Within r2SCAN+rVV10, Sr4InS5 in I4 is found to have a reflectivity at 450 nm of 22 %, a reflectivity at 550 nm of 21 %, a reflectivity at 633 nm of 19 % and a reflectivity at 650 nm of 19 %.

Within r2SCAN meta-GGA, La3Mg2Al in P4/mmm is found to have a magnitude of the Al quadrupole coupling constant of 5.24 MHz and a highest pure quadrupole resonance frequency of aluminum of 1.57 MHz.

The 119Sn Mössbauer resonance in LiAgSnCl6 in P-31c was studied in r2SCAN meta-GGA, where its δ(Sn) relative to CaSnO3 or SnO2 equals 0.76 mm/s, its Sn quadrupole splitting equals -0.04 mm/s, its main component Vzz of the EFG tensor at Sn equals 0.45 ×10²¹ V/m² and its Sn-site field-gradient asymmetry parameter equals 0.00.

Within r2SCAN meta-GGA, Y3U2Ru4(100) in C2/m is found to have a surface energy of 1.34 J/m2.

Within r2SCAN meta-GGA, Cu3AsSe2S2 in Fmm2 is found to have an average QTAIM atomic volume of Cu of 14.1 Å³, an average QTAIM atomic volume of As of 17.9 Å³, an average QTAIM atomic volume of Se of 26.1 Å³ and an average QTAIM atomic volume of S of 22.7 Å³.

B20 NiSi (-2.4% strain applied along the [111] axis) was studied in r2SCAN meta-GGA, where its frequency of the lowest Γ-point optical mode (negative values denote imaginary frequencies) equals 120.4 cm^-1.

MgPbS2(11-20) in R-3m (d_slab = 5.8 Å) was studied in DFT (PBEsol), where its surface energy equals 0.74 J/m2.

BaSr2BiN in P4/mmm was studied in r2SCAN+rVV10, where its C_abs/V of a small sphere in water (400–700 nm) equals 9.0 μm²/μm³ and its C_abs/V of a small sphere in water (700–1350 nm) equals 1.9 μm²/μm³.

Conduction electrons in cubic inverse perovskite Ca3GeO was studied in HSE06 + spin-orbit coupling, where its Seebeck coefficient (1e+18 cm⁻³ doping, 300 K) equals -340 μV/K, its Seebeck coefficient (1e+19 cm⁻³ doping, 300 K) equals -160 μV/K and its Seebeck coefficient (1e+20 cm⁻³ doping, 300 K) equals -54 μV/K.

Cs2Co3(N3)8 in P2_1/c was studied in r2SCAN meta-GGA, where its average QTAIM atomic volume of Cs equals 37.0 Å³, its average QTAIM atomic volume of Co equals 9.4 Å³ and its average QTAIM atomic volume of N equals 14.0 Å³.

Within r2SCAN meta-GGA, CoNiGa2 in P4/mmm is found to have a resistivity–mean free path product along the worst axis of 11.6 ×10⁻¹⁶ Ω m² and a spin polarization P of the electric current of 48 %.

Hf2TiNb3O9N3 in P2_1 was studied in HSE06 hybrid DFT, where its high-frequency dielectric constant ε∞ equals 6.30, its wavenumber of the lowest optical phonon at the Γ point equals 66 cm^-1 and its highest Γ-point phonon frequency including LO–TO splitting equals 834 cm^-1.

Ba3Cu2Al9 in Immm was studied in r2SCAN meta-GGA, where its barium 5p occupation number per atom equals 5.9, its barium 5p band centre (filled states only, Fermi level at zero) equals -13.79 eV, its copper 3d occupation number per atom equals 9.7, its copper 3d band centre (filled states only, Fermi level at zero) equals -3.74 eV, its aluminum 3p occupation number per atom equals 2.5 and its aluminum 3p band centre (filled states only, Fermi level at zero) equals -2.99 eV.

Within HSE06 hybrid DFT, CdV2(P2O7)2 in P-1 is found to have a theoretical minimum vertical gap between the valence and conduction bands of 3.06 eV.

HgAsP in R3m was studied in r2SCAN+rVV10 and r2SCAN, where its elastic constant C11 equals 100 GPa, its elastic constant C12 equals 22.9 GPa, its elastic constant C13 equals 11.3 GPa, its elastic constant C33 equals 28.7 GPa, its elastic constant C44 equals 4.8 GPa and its elastic constant C14 equals 1.1 GPa.

SnO2 in Pbcn was studied in r2SCAN meta-GGA, where its thermal expansion coefficient along the a axis at 300 K equals 5.6 ×10⁻⁶ K⁻¹, its linear thermal expansion coefficient αb at 300 K equals 2.7 ×10⁻⁶ K⁻¹ and its axial thermal expansivity αc at 300 K equals 3.7 ×10⁻⁶ K⁻¹. Experimentally, SnO2 (P42/mnm) has a linear thermal expansion coefficient of 4 10⁻⁶/K (in the basal plane, 295 K). Experimentally, SnO2 (rutile, P42/mnm) has a linear thermal expansion coefficient of 3.7 10⁻⁶/K (along c).

BiS2 in C2/m was studied in HSE06 + spin-orbit coupling, where its intrinsic Seebeck coefficient along the direction of highest electrical conductivity at 600 K equals -217 μV/K, its intrinsic Seebeck coefficient along the direction of highest electrical conductivity at 900 K equals -107 μV/K, its undoped Seebeck coefficient along the second-best conducting direction at 600 K equals 557 μV/K, its undoped Seebeck coefficient along the second-best conducting direction at 900 K equals 419 μV/K, its S (undoped, third-best conducting axis, 600 K) equals 550 μV/K and its S (undoped, third-best conducting axis, 900 K) equals 332 μV/K.

Within r2SCAN with HSE06 band edges, Co_Si in 2H-SiC is found to have a (1+/0) thermodynamic transition level above the valence band edge of 1.25 eV, a donor ionization energy (1+/0) of 1.92 eV, an acceptor ionization energy (0/1-) of 1.66 eV, a (0/1-) thermodynamic transition level below the conduction band edge of 1.51 eV, a (1-/2-) thermodynamic transition level above the valence band edge of 2.09 eV and a (1-/2-) thermodynamic transition level below the conduction band edge of 1.07 eV.

Within r2SCAN meta-GGA, BaSrPdSi3 in Fmmm is found to have a barium 5p occupation number per atom of 6.0, a barium 5p band centre (filled states only, Fermi level at zero) of -13.30 eV, a palladium 4d occupation number per atom of 9.4, a palladium 4d band centre (filled states only, Fermi level at zero) of -3.05 eV, a silicon 3p occupation number per atom of 3.3 and a silicon 3p band centre (filled states only, Fermi level at zero) of -2.61 eV.

Within r2SCAN+rVV10, C10H8N2O4Zn in P-1 is found to have a hole effective mass along a direction 22° from [110] of 4.7 m0, a hole effective mass along a direction 5° from [1−10] of 9.8 m0 and a hole effective mass at 5 degrees from the direction perpendicular to the ab plane of 19 m0.

Zr2Ru3Ga2 in C2/m was studied in r2SCAN meta-GGA, where its main component Vzz of the EFG tensor at Zr equals 6.55 ×10²¹ V/m², its Zr-site field-gradient asymmetry parameter equals 0.45, its magnitude of the Zr quadrupole coupling constant equals 27.9 MHz, its highest pure quadrupole resonance frequency of zirconium equals 8.06 MHz, its main component Vzz of the EFG tensor at Ga equals -8.61 ×10²¹ V/m² and its Ga-site field-gradient asymmetry parameter equals 0.09.

Within r2SCAN+U, Sr4CoNbO8 in Cmmm (T/K = 600) is found to have an upper cut-off frequency enclosing 50% of the integrated spectral thermal conductivity κ(ω) for 100 nm grains of 83 cm^-1 and an upper cut-off frequency enclosing 90% of the integrated spectral thermal conductivity κ(ω) for 100 nm grains of 408 cm^-1.

Within r2SCAN+rVV10 with HSE06 band edges, a TiO2 (101) [P4_2/mnm]/Be2C (111) heterostructure is found to have a VBO (TiO2 − Be2C) of -2.61 eV and a CBO (TiO2 − Be2C) of -1.15 eV.

Within r2SCAN meta-GGA, ZrPdPtIn in F-43m is found to have a L* value of 70, a CIELAB a* of -4, a yellowness (b*) of 8 and a colour coordinate C* (CIELAB) of 9.

Within HSE06 hybrid DFT, La on Hf's site next to Mg on Hf's site in HfO2 in Pca21 (remark: the host may rearrange around La_Hf–Mg_Hf(+2); shallow levels aren't counted) is found to have a q_max (most positive stable charge) of 2 e.

Within r2SCAN meta-GGA, AlSiP3(010) in Pnma (half a layer of P termination above Al and, on the other side, half a layer of P termination above SiP) is found to have an average surface energy of the two slab faces of 1.07 J/m2 and an azimuthally averaged mean surface stress (tensile > 0) of 1.7 N/m.

Within r2SCAN+rVV10, Ca8Sb5Te in I-4 is found to have an antimony 5s occupation number per atom of 1.8, an antimony 5s band centre (filled states only, Fermi level at zero) of -8.21 eV, an antimony 5p occupation number per atom of 4.9, an antimony 5p band centre (filled states only, Fermi level at zero) of -1.26 eV, a tellurium 5s occupation number per atom of 1.9 and a tellurium 5s band centre (filled states only, Fermi level at zero) of -11.04 eV.

Si(SeO3)2 in P2_1/c (T/K = 300) was studied in r2SCAN meta-GGA, where its median group velocity vg of the heat carriers in the direction of maximum thermal conductivity equals 2.6 km/s and its median heat-carrier lifetime in the most thermally conductive direction equals 15 ps.

Within r2SCAN meta-GGA, ZrCr5P3 in P21/m is found to have an elastic constant C11 of 239 GPa, an elastic constant C12 of 87.4 GPa, an elastic constant C13 of 58.8 GPa, an elastic constant C22 of 228 GPa, an elastic constant C23 of 86.9 GPa and an elastic constant C33 of 303 GPa.

RaCu2O3 in Cmmm (temperature: 300, mass of: Ra, mass: 40.1) was studied in Boltzmann equation in r2SCAN+U, with Ra's mass set to 40.1 (remark: without scattering by spins), where its r2SCAN+U phonon thermal conductivity in the b direction at 300 K from the Boltzmann transport equation with one element's atomic mass changed equals 9.65 W/mK and its c-axis lattice thermal conductivity at 300 K from the Boltzmann transport equation in r2SCAN+U with the atomic mass of one element modified equals 3.87 W/mK.

Sc5PtCu4 in P4/mmm was studied in r2SCAN meta-GGA, where its scandium 3d occupation number per atom equals 1.9, its scandium 3d band centre (filled states only, Fermi level at zero) equals -2.09 eV, its platinum 5d occupation number per atom equals 9.0, its platinum 5d band centre (filled states only, Fermi level at zero) equals -3.85 eV, its copper 3d occupation number per atom equals 9.7 and its copper 3d band centre (filled states only, Fermi level at zero) equals -3.34 eV.

TlTiVF6 in C2/c was studied in r2SCAN+U, where its convex hull distance ΔE_hull equals 38 meV atom⁻¹, its crystallographic density Dx equals 4.46 g/cc and its SOC-corrected formation energy equals -3.025 eV atom⁻¹.